First-principles data

| Compound | Symmetry | Case | Theory | Result | measured |
|---|---|---|---|---|---|
| Ta3N5 (001) covered by SrCaGe (001) | - | - | r2SCAN+rVV10 with HSE06 band edges | ΔEv (SrCaGe relative to Ta3N5) 1.99 eV; ΔEc (SrCaGe relative to Ta3N5) 0.607 eV | - |
| YPd15Bi4 | P4/mmm | - | r2SCAN meta-GGA | imaginary dielectric function ε2 (interband only) at 0.5 eV 64; imaginary dielectric function ε2 (interband only) at 0.75 eV 41; imaginary dielectric function ε2 (interband only) at 1 eV 36; imaginary dielectric function ε2 (interband only) at 1.25 eV 27; imaginary dielectric function ε2 (interband only) at 1.5 eV 24; imaginary dielectric function ε2 (interband only) at 2 eV 32 | - |
| MgGa2S4 (magnesium gallium sulfide) | C2/c | (010) face, MgGa2S4 termination above 2 S, from the bulk band edges | r2SCAN meta-GGA | surface IP 6.19 eV | - |
| Ag16Al16GeS24Te7 | P2 | - | r2SCANh | total magnetic moment per atom 0.00 Bohr magnetons per atom | - |
| SrCoAgP (strontium cobalt silver phosphide) | P4/nmm | - | r2SCAN meta-GGA | Vzz at the Sr nucleus -5.66 ×10²¹ V/m²; η of the EFG at Sr 0.00; magnitude of CQ(Sr) 41.7 MHz; highest Sr NQR frequency 6.95 MHz; Vzz at the Co nucleus -2.13 ×10²¹ V/m²; η of the EFG at Co 0.00 | - |
| lanarkite-type MoO5Pb2 | - | - | HSE06 hybrid DFT | theoretical smallest direct gap 4.07 eV; theoretical band gap including spin-orbit coupling 3.71 eV; theoretical Eg^dir (with SOC) 4.00 eV | band gap = 4.25 eV (single crystal, optical absorption edge) |
| CDO-type zeolite O2Si | Cmcm | - | HSE06 hybrid DFT | theoretical smallest direct gap 7.32 eV; theoretical band gap including spin-orbit coupling 7.32 eV | O2Si (P42/mnm): optical gap = 8.75 eV (single crystal, 290 K, optical absorption threshold); O2Si (amorphous): band gap = 8.8 eV (photoconductivity threshold taken as the gap) |
| Cl5N2Sr4 | Immm | - | r2SCAN+rVV10 | hole effective mass along [100] 0.95 m₀; c-axis hole mass mh,c 6.3 m₀; mh* along b 34 m₀ | - |